Within DFT-r2SCAN, TiCuAu2 (space group Pmmm) is found to have a quadrupole coupling size (Cu) of 4.37 MHz and a highest NQR line (Cu) of 2.26 MHz.
Within r2SCAN+U+rVV10, FeAlW2O6F6 (space group R3) is found to have a volume of 12.3 Å³/atom.
MgVRh (space group I4/mmm) was studied in DFT-r2SCAN, where its unscreened plasma energy of free electrons equals 2.97 eV, its least unscreened plasma energy over polarisations equals 1.67 eV, its lowest plasmon equals 10.91 eV, its plasmonic quality −ε1/ε2 at 633 nm equals 0.08, its sunlight absorbed by an opaque piece equals 38 % and its daylight through a 10 nm film equals 15 %.
Within optPBE-vdW, Fe2CoMn3 (space group P2/m) (in the Fe2CoPt3 lattice) is found to have a magnetic moment of 2.90 μB/atom.
Within r2SCAN+rVV10 shifted to the HSE06 gap, PbPtH2F8 (space group C2/m) is found to have a refractive index at long wavelengths of 1.66, an electronic permittivity of 2.77, a refractive index at 589 nm of 1.68, a birefringence at long wavelengths of 0.113, a birefringence at 589 nm of 0.119 and a Abbe number of 44.
Within DFT-r2SCAN, Fe2Rh (space group Cmmm) is found to have a field gradient Vzz (Rh) of -0.49 ×10²¹ V/m² and a field gradient's asymmetry (Rh) of 0.92.
Within mBEEF, Al substituting for In (site 1 of 3) in Pt3In2 (space group P63/mmc) (1 in 16) (remark: doubtful: it includes the strain energy of another functional's geometry) is found to have a substitution energy of -1.01 eV.
Within r2SCAN+rVV10, Cs4Au6S5 (space group P31m) is found to have a volume of 31.5 Å³/atom. Experiment gives it a volume of 32.04 Å³/atom (diffraction).
Within rSCAN, diamond cubic Si (space group Fd-3m) is found to have a calculated band gap of 0.78 eV. In the lab, it shows a band gap of 1.1 eV (diamond structure, 0 K).
Within DFT-r2SCAN, ZrIrGa (space group Pnma) is found to have a states at Fermi level with spin-orbit coupling of 0.50 per eV per atom.
CaGa2As2O7 (space group R32) was studied in DFT-r2SCAN, where its mean phonon frequency (Ca) equals 189 cm-1, its mean phonon frequency (Ga) equals 254 cm-1, its mean phonon frequency (As) equals 236 cm-1 and its mean phonon frequency (O) equals 442 cm-1.
BiPt3O6 (space group Cmmm) was studied in DFT-r2SCAN, where its shear modulus equals 57.9 GPa, its Young's modulus equals 159 GPa, its Poisson ratio equals 0.37, its density equals 11.6 g/cm³, its hydrostatic bulk modulus equals 203 GPa and its universal anisotropy index equals 0.48.